[DFT (PBEsol)] Cd1 Ge1 Mg1 O6 Sn1 (R3): calculated bandgap = 1.57 eV
[hybrid DFT (HSE06)] Cd1 In2 Te4 (I4/m): calculated bandgap = 1.17 eV; vs observed: Cd1 In2 Te4 (I-4): band gap = 1.2 eV (295 K, photocurrent spectroscopy)
[DD-r²SCANH] Ca1 F1 H1 (F-43m): calculated bandgap = 8.14 eV
[DFT (PBE)] breithauptite (NiSb) (P63/mmc): calculated bandgap = 0.00 eV